DFT results

r2SCAN+rVV10 predicts that monoclinic Ti4Te5 in C2/c has a formation energy of -0.83 eV atom⁻¹.
HSE06 gives tetragonal Ti2Cu3 in I4/mmm (remark: doubtful) a formation energy of -0.06 eV atom⁻¹. When it is measured, the formation enthalpy is -46.8 kJ/mol (calorimetry).
r2SCAN+rVV10 predicts that monoclinic RhAu2Bi4 in C2/m has a formation energy of -0.02 eV atom⁻¹.
PET-MAD-S 1.6 (machine-learned potential) predicts that cubic AsS2 in Pa-3 (remark: doubtful: it includes the strain energy of another functional's geometry) has a formation energy of 0.25 eV atom⁻¹.
r2SCAN+rVV10 predicts that CsYbInSe3 in Cmcm has a formation energy of -1.48 eV atom⁻¹.
r2SCAN predicts that triclinic CsAsBrF3 in P-1 has a formation energy of -2.23 eV atom⁻¹.
r2SCAN predicts that BaPt3Au2 in P6/mmm has a formation energy of -0.56 eV atom⁻¹.
r2SCAN+rVV10 gives C9H7NaO7 in P-1 a formation energy of -0.76 eV atom⁻¹.
r2SCAN gives MnCoSn in Pmmn (no spin) a formation energy of 0.56 eV atom⁻¹.
LDA predicts that HfTi2Se6 in C2/m (remark: doubtful: it includes the strain energy of another functional's geometry) has a formation energy of -0.92 eV atom⁻¹.
r2SCAN gives tetragonal Nb8NiPt3 in I4mm a formation energy of -0.35 eV atom⁻¹.
BEEF-vdW predicts that monoclinic AuCl3 in P2_1/c has a formation energy of -0.39 eV atom⁻¹. In the lab, AuCl3 (P21/c) shows a formation enthalpy of -118.4 kJ/mol (298 K).
LAK gives orthorhombic WNi2 in Immm (remark: doubtful: it includes the strain energy of another functional's geometry) a formation energy of 0.09 eV atom⁻¹.
PET-OMATPES (a learned potential that was trained on r2SCAN), at its own relaxed structure and not DFT's gives Sc5Pb3 in P63/mcm a formation energy of -0.60 eV atom⁻¹. Measurements on Sc5Pb3 (P63/mcm) find a formation enthalpy of -490 kJ/mol (by direct synthesis calorimetry).
BLYP gives orthorhombic ScPtCu in Cmcm (remark: doubtful: it includes the strain energy of another functional's geometry) a formation energy of -0.90 eV atom⁻¹.
PET-OMAD-S (machine-learned potential) predicts that orthorhombic Ag2CdSnS2Se2 in Fmm2 has a formation energy of -0.32 eV atom⁻¹.
r2SCAN+rVV10 gives Ag2MnSe3S in P1 a formation energy of -0.36 eV atom⁻¹.
HSE06 predicts that B11 ZrAg in P4/nmm has a formation energy of -0.12 eV atom⁻¹.
r2SCAN gives tetragonal NbVMn2 in P4/mmm a formation energy of -0.04 eV atom⁻¹.
r2SCAN predicts that rhombohedral Ti5Hg2C3 in R-3m has a formation energy of -0.76 eV atom⁻¹.
LDA gives KRhAu3C6N6 in P312 (remark: doubtful: it includes the strain energy of another functional's geometry) a formation energy of 0.29 eV atom⁻¹.
r2SCAN+U gives rhombohedral Ni2FeTaO6 in R3 a formation energy of -2.03 eV atom⁻¹.
r2SCAN gives cubic Ba2GdTaO6 in Fm-3m a formation energy of -3.42 eV atom⁻¹.
r2SCAN+U gives monoclinic CuPd3O4 in P2/m a formation energy of -0.58 eV atom⁻¹.
LDA gives rhombohedral SnAu in R-3m (remark: doubtful: it includes the strain energy of another functional's geometry) a formation energy of -0.14 eV atom⁻¹. As measured, SnAu (hexagonal, P63/mmc) has a formation enthalpy of -30.5 kJ/mol (298 K).
SevenNet-l3i5+D3(BJ) (machine-learned potential) predicts that chalcopyrite CdSiAs2 has a formation energy of -0.09 eV atom⁻¹. Experimentally, it has a formation enthalpy of -74.5 kJ/mol.
r2SCAN predicts that monoclinic Tl3Mn2CrSe6 in C2/m has a formation energy of -0.68 eV atom⁻¹.
HSE06 gives hexagonal LaGdCo6B4 in P6/mmm (remark: doubtful) a formation energy of -0.21 eV atom⁻¹.
r2SCAN predicts that tetragonal Sc4Zn in I4/mmm has a formation energy of -0.12 eV atom⁻¹.
LDA gives rhombohedral BaMgTl2Cl6 in R-3 a formation energy of -1.82 eV atom⁻¹.
WC gives ZrPdGe in Pnma (remark: doubtful: it includes the strain energy of another functional's geometry) a formation energy of -0.96 eV atom⁻¹.
LDA predicts that orthorhombic RbGeCl3 in Cmcm (remark: doubtful: it includes the strain energy of another functional's geometry) has a formation energy of -1.44 eV atom⁻¹.